{"compound": "Ag8HgIn8GeTe7S7", "space_group": "P1, No. 1", "method": "HSEsol", "calculated band gap E_g [eV]": 1.08}
{"compound": "CdH2Cl2", "space_group": "C2/m, No. 12", "method": "HSE06", "calculated band gap E_g [eV]": 5.51}
{"compound": "zinc-blende GaSb", "space_group": "F-43m", "system": "on the r2SCAN+rVV10 structure", "method": "LAK", "calculated band gap E_g [eV]": 0.76, "lab value": "band gap = 0.72 eV (zinc blende, 300 K, optical absorption)"}
{"compound": "W2MoAl", "space_group": "Ama2", "method": "PBEsol", "calculated band gap E_g [eV]": 0.00}
{"compound": "C16H10Se4", "space_group": "P21/c", "method": "HSE06", "calculated band gap E_g [eV]": 1.75}
{"compound": "Au6ZnSn2", "space_group": "Cmmm, No. 65", "method": "HSE06", "calculated band gap E_g [eV]": 0.00}
{"compound": "vanadium monosulfide", "space_group": "P-6m2, No. 187", "method": "HSE06", "calculated band gap E_g [eV]": 0.00}
{"compound": "PbMg2O4", "space_group": "Pbam", "method": "HSE06", "calculated band gap E_g [eV]": 2.59}
{"compound": "ZnAlSbTe", "space_group": "R3m", "method": "r2SCAN", "calculated band gap E_g [eV]": 1.62}
{"compound": "InBPAs", "space_group": "R3m", "method": "r2SCAN+D3(BJ)", "calculated band gap E_g [eV]": 0.00}
{"compound": "Na4H2O2BrCl", "space_group": "Pm, No. 6", "system": "uniaxial [010] strain of -3%", "method": "CAM-B3LYP", "calculated band gap E_g [eV]": 7.52}
{"compound": "orthorhombic perovskite yttrium indium oxide", "system": "applied [001]–[010] shear of +1.5%", "method": "HSE06", "calculated band gap E_g [eV]": 4.29, "lab value": "unstrained YInO3 (P63cm): band gap = 3.8 eV (powder, diffuse reflectance edge)"}
{"compound": "Fr3NaBr4", "space_group": "Cmmm, No. 65", "method": "HSE06", "calculated band gap E_g [eV]": 4.62}
{"compound": "BaZrN2", "space_group": "P4/nmm, No. 129", "method": "HSE06", "calculated band gap E_g [eV]": 2.10, "lab value": "band gap = 1.97 eV (polycrystal, optical absorption edge)"}
{"compound": "delafossite PdCoO2", "space_group": "R-3m", "system": "+1% uniaxial strain along [0001]", "method": "OFR2", "calculated band gap E_g [eV]": 0.00, "lab value": "unstrained PdCoO2 (R-3m): band gap = 0 eV (a metal, no gap)"}
{"compound": "cubic perovskite barium titanate", "method": "r2SCAN", "calculated band gap E_g [eV]": 2.19, "lab value": "band gap = 3.41 eV (thermal gap from high-temperature equilibrium conductivity (above 600 C), conductivity minimum vs PO2)"}
{"compound": "LaTiPt2Al", "space_group": "I-4m2, No. 119", "method": "r2SCAN", "calculated band gap E_g [eV]": 0.00}
{"compound": "LaY3Si4", "space_group": "Amm2, No. 38", "system": "Amm2 ordered phase, 50% dissimilar pairs", "method": "HSE06", "calculated band gap E_g [eV]": 0.00}
{"compound": "Rb2K2BeAs2", "space_group": "R-3m, No. 166", "method": "HSE06", "calculated band gap E_g [eV]": 1.43}
{"compound": "CsGaS2", "space_group": "R-3m, No. 166", "method": "DD-PBE0", "calculated band gap E_g [eV]": 2.62}
{"compound": "LaY2In", "space_group": "P4/mmm, No. 123", "method": "HSE12s", "calculated band gap E_g [eV]": 0.00}
{"compound": "CaCuPtSi2", "space_group": "I-4m2, No. 119", "system": "+2.4% (001) biaxial strain, out-of-plane dimension fixed", "method": "HSE06", "calculated band gap E_g [eV]": 0.00}
{"compound": "Ba2CuO2I", "space_group": "P21/m, No. 11", "method": "HSE06", "calculated band gap E_g [eV]": 3.89}
{"compound": "C14H8Br2F2O2", "space_group": "P21/c, No. 14", "method": "HSE06", "calculated band gap E_g [eV]": 4.88}